DFT results

harmonic phonons (r2SCAN+rVV10, with PBE+U's Born charges) run on RbMn2AlO6 (P-31m) finished: upper-to-lower edge frequency ratio of the lowest phonon band gap (r2SCAN, 1 if no gap) = 1.02, ZPVE (r²SCAN) = 78.2 meV/atom, r²SCAN-calculated S_vib at 298 K = 166 J/(mol K), isochoric heat capacity at 298 K from r2SCAN harmonic lattice dynamics = 174 J/(mol K)
PET-OMAD-S (machine-learned potential) run on NiAs-type PtSn (P6_3/mmc) finished: lowest zone-center optical phonon frequency (negative if imaginary) = 79.42 1/cm, directionally averaged linear coefficient of thermal expansion (CTE) at 300 K = 9.897 10⁻⁶/K, basal-plane linear expansion coefficient α⊥ at 300 K = 12.61 10⁻⁶/K, linear thermal expansion coefficient parallel to the c axis at 300 K = 4.473 10⁻⁶/K, Grüneisen γ(300 K) = 1.956, CP(T = 300 K) = 49.26 J/(mol K) [measured: heat capacity = 50.2 J/(mol K) (298.15 K)]
r2SCAN+rVV10, quasi-harmonic to first order, at constant pressure, with the electrons' part, if any run on CsKNa2Te2 (P4mm) finished: Cp(300 K) from r2SCAN = 151.8 J/(mol K)
DFT-PBEsol run on chalcopyrite lithium gallium telluride (LiGaTe2) finished: lowest zone-center optical phonon frequency (negative if imaginary) = 41.82 1/cm, directionally averaged linear coefficient of thermal expansion (CTE) at 300 K = 9.252 10⁻⁶/K, Grüneisen γ(300 K) = 0.620, CP(T = 300 K) = 93.48 J/(mol K), 298.15 K entropy = 154.04 J/(mol K) [measured: linear thermal expansion coefficient = 9.8 10⁻⁶/K (chalcopyrite, 303 to 563 K, variable-temperature powder XRD)]
PET-OMAD-S (machine-learned potential) run on stishovite (silica) (SiO2) finished: directionally averaged linear coefficient of thermal expansion (CTE) at 300 K = 4.545 10⁻⁶/K, Grüneisen γ(300 K) = 1.256, CP(T = 300 K) = 42.78 J/(mol K), 298.15 K entropy = 25.266 J/(mol K) [measured: linear thermal expansion coefficient = 7.8 10⁻⁶/K (stishovite, along a, 300 K), Grüneisen parameter = 1.273 (stishovite, single crystal, 298 K, Hill average from single-crystal constants, Brillouin scattering), heat capacity = 42.2 J/(mol K) (stishovite, 298 K, assessed from experimental data), standard entropy = 24 J/(mol K) (polycrystal, 298.15 K, thermal relaxation calorimetry)]
DFT-PBEsol run on Cs2PdC2 (P-3m1) finished: directionally averaged linear coefficient of thermal expansion (CTE) at 300 K = 20.39 10⁻⁶/K, Grüneisen γ(300 K) = 1.226, CP(T = 300 K) = 108.20 J/(mol K), 298.15 K entropy = 194.00 J/(mol K)
DFT-PBEsol run on L12 scandium trialuminide (ScAl3) (Pm-3m) finished: lowest zone-center optical phonon frequency (negative if imaginary) = 240.6 1/cm, directionally averaged linear coefficient of thermal expansion (CTE) at 300 K = 12.61 10⁻⁶/K, Grüneisen γ(300 K) = 1.569, CP(T = 300 K) = 91.16 J/(mol K), 298.15 K entropy = 93.56 J/(mol K) [measured: linear thermal expansion coefficient = 16 10⁻⁶/K (polycrystal, 298 to 1173 K, push-rod dilatometry)]
PET-OMAD-S (machine-learned potential) run on LiYS2 (R-3m) finished: 298.15 K entropy = 114.24 J/(mol K)
DFT-PBEsol run on CdHgSeTe (R3m) finished: lowest zone-center optical phonon frequency (negative if imaginary) = 24.84 1/cm, directionally averaged linear coefficient of thermal expansion (CTE) at 300 K = 4.609 10⁻⁶/K, Grüneisen γ(300 K) = 0.494, CP(T = 300 K) = 97.48 J/(mol K), 298.15 K entropy = 193.08 J/(mol K)
PBEsol+DMFT at 1200 K with a fixed double counting, paramagnetic run on perovskite strontium cobaltite, double counting: fixed, kelvin: 1200 finished: PM-state E_gap (DMFT) = 0.0 eV, DMFT mass enhancement 1/Z = 2.4, Sommerfeld constant per formula unit calculated within DMFT = 80.7 mJ/(mol K²), largest persistent on-site moment along one axis in the paramagnetic DMFT solution = 1.5 μ_B, largest instantaneous local magnetic moment along one axis from DMFT = 1.99 μ_B [measured: SrCoO3 (Pm-3m): Sommerfeld coefficient = 45.7 mJ/(mol K²) (from the heat capacity, on a polycrystal)]
DFT-PBEsol run on AuAlGa (F-43m) finished: directionally averaged linear coefficient of thermal expansion (CTE) at 300 K = 11.95 10⁻⁶/K, Grüneisen γ(300 K) = 1.774, CP(T = 300 K) = 72.45 J/(mol K), 298.15 K entropy = 106.26 J/(mol K)
DFT-PBEsol run on tetragonal barium tungstate (BaWO4) finished: lowest zone-center optical phonon frequency (negative if imaginary) = 57.52 1/cm, directionally averaged linear coefficient of thermal expansion (CTE) at 300 K = 11.97 10⁻⁶/K, Grüneisen γ(300 K) = 1.142, CP(T = 300 K) = 118.20 J/(mol K), 298.15 K entropy = 156.12 J/(mol K) [measured: linear thermal expansion coefficient = 23 10⁻⁶/K (single crystal, along c, 298.15 to 573.15 K), heat capacity = 133.8 J/(mol K) (298 K), standard entropy = 154.1 J/(mol K) (298 K)]